Formula, Symmetry, lab value, Theory, Result
Al4Tl2Te9, "P-1, #2", -, r2SCAN+rVV10, volume 32 Å³/atom
Zn2CuBS4, "I-42m, #121", -, HSEsol, computed direct band gap 3.29 eV; density ρ 4.20 g/cm3; signed distance to the hull of all other phases (positive above) 20 meV per atom
HoSI, "Pmmn, #59", -, vdW-DF-cx, density ρ 5.43 g/cm3; signed distance to the hull of all other phases (positive above) 15 meV per atom
VCs5P2Cl2, "P42/m, #84", -, DFT-r2SCAN, density ρ 3.27 g/cm3; atomisation energy per atom 2.91 eV atom⁻¹
alpha-AgK2F4, -, -, DFT-r2SCAN, density ρ 3.47 g/cm3; signed distance to the hull of all other phases (positive above) 22 meV per atom; atomisation energy per atom 3.44 eV atom⁻¹
Ga4TlAsP4, "I-4, #82", -, r2SCAN+rVV10, net spin moment 0.0 μB/atom
Ni2YB2, "I4/mmm, #139", -, DFT-r2SCAN, bulk modulus 128 GPa
ZnCN2, "P42/mmc, #131", -, DFT-PBEsol, density ρ 3.42 g/cm3
Sc2Te3, "Immm, #71", "Sc2Te3 (Fddd): volume 29.41 Å³/atom (298 K, diffraction)", r2SCAN+rVV10, volume 30 Å³/atom
NbWHfC3, "P3m1, #156", -, PET-OMAD-S (machine-learned potential), bulk modulus 287 GPa
Zr5Sn3N, P63/mcm, -, DFT-r2SCAN, density ρ 7.67 g/cm3; signed distance to the hull of all other phases (positive above) -18 meV per atom; atomisation energy per atom 5.73 eV atom⁻¹; N(EF) 0.50 per eV per atom
scheelite-type MoSrO4, "I41/a, #88", bulk modulus 73 GPa (from elastic constants compiled in Landolt-Börnstein), r2SCAN+rVV10, bulk modulus 78 GPa